{"compound": "orthorhombic BaPtAu₄", "space_group": "Cmmm", "method": "SevenNet-0 (machine-learned potential)", "remark": "without LO-TO splitting", "highest-frequency Γ mode without LO–TO splitting [cm⁻¹]": 136}
{"compound": "HfTaCSb", "space_group": "P63mc", "method": "PET-OMat-S (machine-learned potential)", "C44 [GPa]": 114.6, "Hill-averaged Poisson ratio": 0.296, "vL (polycrystal) [km s⁻¹]": 4.638, "transverse elastic wave velocity in the polycrystal [km s⁻¹]": 2.497, "Debye temperature ΘD from the average sound velocity [K]": 324.9}
{"compound": "yttrium aluminium monoclinic (Y₄Al₂O₉)", "system": "magnesium-for-aluminum substitution, at (0.35, 0.68, 0.89) on a 4e lattice site", "method": "DD-RSH-CAM", "charge-state transition level (+/-) referenced to the VBM [eV]": 2.30, "charge-state transition level (+/-) under the CBM [eV]": 5.40}
{"compound": "tetragonal FeRh₄Al₃", "space_group": "P4/mmm", "method": "r²SCAN", "volume per atom [Å^3/atom]": 13.2}
{"compound": "L-Mg₂NF", "method": "strained cells' stresses (r2SCAN+rVV10)", "longitudinal modulus CL as entered in AMSET [GPa]": 225}
{"compound": "monoclinic P₂Se", "space_group": "P2₁/m", "system": "for T = 600 K", "method": "r2SCAN+rVV10", "lattice thermal conductivity [W/(m K)]": 4.1, "isotopically pure κph [W/(m K)]": 4.2, "lattice thermal conductivity at a crystallite size of 100 nm [W/(m K)]": 3.2, "lattice thermal diffusivity αL [mm²/s]": 2.2, "ρc_v [MJ/(m³ K)]": 1.88, "anharmonic phonon line width in % of frequency (heat-capacity-weighted average)": 2.1}
{"compound": "A-phase VO₂", "space_group": "P4/ncc", "system": "for T = 300 K", "method": "r2SCAN+U", "lattice thermal conductivity [W/(m K)]": 8.4, "isotopically pure κph [W/(m K)]": 8.5, "lattice thermal conductivity at a crystallite size of 100 nm [W/(m K)]": 5.1, "lattice thermal diffusivity αL [mm²/s]": 3.2, "ρc_v [MJ/(m³ K)]": 2.65, "anharmonic phonon line width in % of frequency (heat-capacity-weighted average)": 1.4, "experimental value": "VO2 (P21/c): thermal conductivity = 3.5 W/(m K) (polycrystal, 99% dense, 295 K, laser flash)"}
{"compound": "orthorhombic Cs₂HgS₂", "space_group": "Cmmm", "method": "HSE", "calculated direct gap Eg^dir [eV]": 3.05, "calculated fundamental gap including spin–orbit effects [eV]": 2.93}
{"compound": "tetragonal Fe₂AlSi", "space_group": "P4/mmm", "system": "(100) in-plane biaxial strain of -2.4%", "method": "SCAN", "density of states N(E) averaged over approximately EF ± 0.2 eV [states/eV per atom]": 0.718, "Fermi-surface average of vF [10⁵ m/s]": 3.068, "total energy per atom referenced to zero strain [meV atom⁻¹]": 23.34, "average of the two in-plane principal stresses (tension taken as positive) [GPa]": -14.99}
{"compound": "triclinic Sr₃LaBi₄Cu₂O₁₂", "space_group": "P1", "method": "r2SCAN+rVV10", "remark": "metallic, and in good metals electrons carry most of the heat", "B/G": 1.87, "vl [km s⁻¹]": 3.75, "vt [km s⁻¹]": 2.10, "average acoustic velocity [km s⁻¹]": 2.33, "characteristic Debye temperature Θ [K]": 278, "minimum phonon thermal conductivity [W/(m K)]": 0.71}
{"compound": "tetragonal Nb₃In", "space_group": "P4/mmm", "system": "(110) slab, 7.2 Å slab", "method": "MACE-MPA-0 (machine-learned potential)", "surface energy σ [J/m²]": 1.58}
{"compound": "tetragonal HfZnIn₂", "space_group": "P4/mmm", "method": "GGA-PBEsol", "ΔEf [eV/atom]": -0.18}
{"compound": "tetragonal MnFe₂PtNi₂", "space_group": "P4mm", "system": "(001) in-plane biaxial strain of +2%, no out-of-plane cell relaxation", "method": "MACE-MPA-0 (machine-learned potential)", "total energy per atom referenced to zero strain [meV atom⁻¹]": 10.05, "average of the two in-plane principal stresses (tension taken as positive) [GPa]": 6.106}
{"compound": "orthorhombic MgAg₄Ga₂", "space_group": "Fddd", "method": "r²SCAN", "real part ε1 of the complex permittivity for 633 nm light": -20, "ε2 at 633 nm": 27}
{"compound": "CdGe(As₀.₂₅P₀.₇₅)₂", "space_group": "I4̄2d", "system": "random substitutional alloy", "method": "HSE", "calculated fundamental gap including spin–orbit effects [eV]": 1.40, "calculated bowing parameter b of the energy gap [eV]": 0.15}
{"compound": "orthorhombic Sc₃GeS₂", "space_group": "Immm", "method": "r²SCAN", "volume per atom [Å^3/atom]": 18.8}
{"compound": "Mn5ZnGa2", "space_group": "I4/mmm", "method": "r²SCAN", "ρ [g/cm3]": 7.18}
{"compound": "Sc6MnGa2", "space_group": "P-62m", "method": "r²SCAN", "molecular-field ordering temperature [K]": 1100, "Weiss temperature θW [K]": 1100, "magnon bandwidth [meV]": 278}
{"compound": "triclinic La₄Hf₃O₁₂", "space_group": "P1̄", "method": "r²SCAN", "single-crystal elastic constant C44 [GPa]": 69.8, "single-crystal elastic constant C55 [GPa]": 59.9, "single-crystal elastic constant C66 [GPa]": 71.5, "single-crystal elastic constant C14 [GPa]": -5.1, "single-crystal elastic constant C15 [GPa]": 6.4, "single-crystal elastic constant C16 [GPa]": -11.3}
{"compound": "tetragonal CeRh₂Si₂", "space_group": "I4/mmm", "system": "cobalt-for-rhodium substitution, substituted fraction x = 1/10", "method": "GGA-PBEsol", "unit-cell parameter a [Å]": 4.026, "cell length c [Å]": 9.993, "average distance from the impurity site to the 4 nearest atoms [Å]": 2.319, "relative change in volume per atom [%]": -0.987}
{"compound": "rhombohedral AgBS₂", "space_group": "R3c", "system": "silicon-for-boron substitution", "method": "r2SCAN with HSE06 band edges", "emission FWHM at 300 K for hole capture in charge state 0 [eV]": 0.53}
{"compound": "monoclinic PbCuCoF₆", "space_group": "C2/c", "method": "HSE", "maximum absolute local magnetic moment on Co (atomic-sphere integration) [μ_B]": 2.63, "maximum absolute local magnetic moment on Cu (atomic-sphere integration) [μ_B]": 0.83}
{"compound": "MnFe3Al2", "space_group": "Cmmm", "system": "at 8 GPa", "method": "GGA-PBEsol", "unit-cell parameter a [Å]": 3.944, "lattice parameter b [Å]": 11.77, "cell length c [Å]": 2.753, "ρ [g/cm3]": 7.181, "average nearest-neighbor distance [Å]": 2.370}
{"compound": "tetragonal HfZr₄C₄", "space_group": "I4/m", "method": "r²SCAN", "ε2^inter(0.5 eV)": 32, "ε2^inter(0.75 eV)": 22, "ε2^inter(1 eV)": 15, "ε2^inter(1.25 eV)": 18, "ε2^inter(1.5 eV)": 17, "ε2^inter(2 eV)": 14}
{"compound": "tetragonal Sr₂CuCrO₃S", "space_group": "P4/nmm", "system": "for T = 300 K", "method": "r²SCAN", "median speed of heat-carrying phonons along the highest-κ direction [km s⁻¹]": 1.9, "median heat-carrier lifetime in the most thermally conductive direction [ps]": 2.2}
{"compound": "tetragonal Y₄RhAu₃", "space_group": "P4/mmm", "method": "r²SCAN", "plasma energy ħω_p [eV]": 5.21, "√⟨v_F²⟩ [×10⁵ m/s]": 6.42, "product of electrical resistivity ρ and carrier mean free path λ [×10⁻¹⁶ Ω m²]": 12.4, "lowest plasma frequency ωp [eV]": 5.00, "ωp,max [eV]": 5.31, "ρ × λ (best axis) [×10⁻¹⁶ Ω m²]": 11.6}
{"compound": "trigonal BaCu₂GeS₄", "space_group": "P3₁21", "method": "r2SCAN with spin–orbit coupling", "thermoelectric power of the undoped crystal at 900 K [uV/K]": -569}
{"compound": "monoclinic CdMn₇In₁₆O₃₂", "space_group": "Cm", "method": "r2SCAN+U", "calculated bandgap energy [eV]": 1.10}
{"compound": "rhombohedral LaNi₄ZnGa₂", "space_group": "R3̄m", "method": "r²SCAN", "average Bader volume of La [Å³]": 22.5, "average Bader volume of Ni [Å³]": 14.4, "average Bader volume of Zn [Å³]": 10.8, "average Bader volume of Ga [Å³]": 14.2}
{"compound": "orthorhombic RuCu₃", "space_group": "Cmmm", "method": "optB86b-vdW", "ΔEf [eV/atom]": 0.17}
{"compound": "Be2Cd3Se4Te", "space_group": "Imm2", "method": "r²SCAN", "remark": "doubtful", "directionally averaged hole effective mass (harmonic mean) [m0]": 0.350}
{"compound": "orthorhombic LiEuPSe₄", "space_group": "Ama2", "method": "optB88-vdW", "remark": "in its own antiferromagnetic order", "net magnetic moment μ [μB per atom]": 0.00}